compound	symmetry	system	observed	functional	result
YHfCu4Al2	P-6m2	-	-	MACE-MPA-0 (machine-learned potential)	lowest zone-centre optic mode frequency (negative when imaginary) 83.14 cm^-1
CuBiS2	Pnma	-2.4% uniaxial strain along [001]	unstrained CuBiS2 (Pnma): thermal conductivity = 0.5 W/(m K) (300 K)	GGA-PBEsol	lowest zone-centre optic mode frequency (negative when imaginary) 25.53 cm^-1; mean κ_lat (T = 300 K) 2.639 W m⁻¹ K⁻¹; κ_l,avg (300 K, no isotope scattering) 2.643 W m⁻¹ K⁻¹